Simulation summary

wurtzite AlSb
functional: PET-OMAD-S (machine-learned potential)
volume: 29.1 Å³ per atom
experiment: AlSb (F-43m): volume = 28.86 Å³/atom (diffraction)